DFT results

* hexagonal CsMgCl3 (P63/mmc): GLLB-SC computed band gap 9.4 eV; vs lab value: band gap = 8.5 eV
* (001)-oriented MgCo4Ge6 surface (I-42m, #121), 4.3 Å thick layer: r2SCAN meta-GGA computed band gap 0.0 eV
* La2Te3 (Fddd, #70): HSEsol computed band gap 1.5 eV; vs lab value: La2Te3 (I-43d): band gap = 1.4 eV
* WAl (P4/nmm, #129): BLYP computed band gap 0.0 eV